DFT results

Compound & Symmetry & System & Method & Remark & top zone-centre optical mode [cm-1] & experiment \\
\hline
TaPd2Al & P4/mmm & (001) plane strained biaxially by -1% & r2SCAN meta-GGA & without LO-TO splitting & 306 & - \\
ordered Zr0.5Ti0.5O2 & I-4m2 & - & r2SCAN meta-GGA & without LO-TO splitting & 663 & Zr0.5Ti0.5O2 (alloy, Pbcn): highest zone-centre phonon 799 cm⁻¹ (Raman spectroscopy) \\
Ruddlesden–Popper Nd2Ti2O5S2 & - & - & r2SCAN meta-GGA & without LO-TO splitting & 888 & - \\
MgAl2Se2S2 & R-3m & - & r2SCAN+rVV10 & without LO-TO splitting & 584 & - \\
C8H24FeGe4N2S10 & I-4 & - & r2SCAN+rVV10 & without LO-TO splitting & 3176 & - \\
C4H16B2N2 & P-1 & - & r2SCAN+rVV10 & without LO-TO splitting & 3143 & - \\
PbRu2O6 & P-31m & - & GGA-PBEsol & without LO-TO splitting & 614 & - \\
W2Ni & Cmmm & using the W2Mo cell parameters & r2SCAN meta-GGA & without LO-TO splitting & 186 & - \\
PbEr2S4 & Pnma & - & r2SCAN meta-GGA & without LO-TO splitting & 338 & - \\
Rb2PbSb2 & Ibam & on the lattice of Cs2PbSb2 & GGA-PBEsol & without LO-TO splitting & 143 & - \\
Co4Ni & Immm & +2.4% biaxial strain in the (100) plane, other dimensions held & r2SCAN meta-GGA & without LO-TO splitting & 230 & - \\
MnCoSe2 & P-4m2 & - & r2SCAN+rVV10 & doubtful: it relaxed to a cell whose proportions differ from the given one's by over 8%; without LO-TO splitting & 251 & - \\
NiSbO2 & C222_1 & +2% strain applied along the [100] axis & r2SCAN meta-GGA & without LO-TO splitting & 569 & - \\
ZrWSe3Te & P3m1 & - & r2SCAN+rVV10 & without LO-TO splitting & 286 & - \\
ZrPd2In & Fm-3m & - & optB88-vdW & without LO-TO splitting & 163 & - \\
ZnBr2 & P-3m1 & - & PET-MAD-S 1.6+D3(BJ) (machine-learned potential) & without LO-TO splitting & 197 & - \\
AcCoRuO6 & P312 & - & r2SCAN+U & has imaginary modes; without LO-TO splitting & 716 & - \\
TiRh2Pd & P4/mmm & - & PET-OMAD-S (machine-learned potential) & without LO-TO splitting & 232 & - \\
ordered Ge0.5Si0.5O2 & P-42_1m & (100) plane strained biaxially by -1.6% & GGA-PBEsol & without LO-TO splitting & 887 & - \\
InAl3P3Bi & P3m1 & at 1.5 GPa & r2SCAN meta-GGA & without LO-TO splitting & 447 & - \\
Hf2Ni2GaBi & P-4m2 & - & PET-OMat-S+D3(BJ) (machine-learned potential) & without LO-TO splitting & 236 & - \\
Sr4Ni3O9 & P321 & - & r2SCAN+U & without LO-TO splitting & 674 & - \\
TiCo2Sn & P4/mmm & (001) plane strained biaxially by +1% & r2SCAN meta-GGA & without LO-TO splitting & 311 & - \\
Ga2Si2O7 & P2_1/c & - & r2SCAN meta-GGA & without LO-TO splitting & 1197 & - \\
V2In & I4/mmm & -2% biaxial strain in the (001) plane & GGA-PBEsol & without LO-TO splitting & 303 & - \\
Ba4AsBiO & I4mm & - & PET-OMAD-S (machine-learned potential) & without LO-TO splitting & 281 & - \\
KTaO3 & R-3 & - & r2SCAN meta-GGA & without LO-TO splitting & 791 & KTaO3 (Pm-3m): highest zone-centre phonon 546 cm⁻¹ (single crystal, 300 K, hyper-Raman scattering) \\
ordered In0.75Ga0.25P0.5Sb0.5 & Cm & - & GGA-PBEsol & without LO-TO splitting & 317 & - \\
BaIn2ZrF8 & P2/m & - & r2SCAN meta-GGA & has imaginary modes; without LO-TO splitting & 550 & - \\
CsCl-type RhAl & - & -2% strain applied along the [110] axis & vdW-DF-cx & without LO-TO splitting & 308 & - \\
Li2SeO4·H2O & P2_1 & - & r2SCAN meta-GGA & without LO-TO splitting & 3653 & - \\
Ca3MgTe4 & Cmmm & - & r2SCAN+rVV10 & without LO-TO splitting & 238 & - \\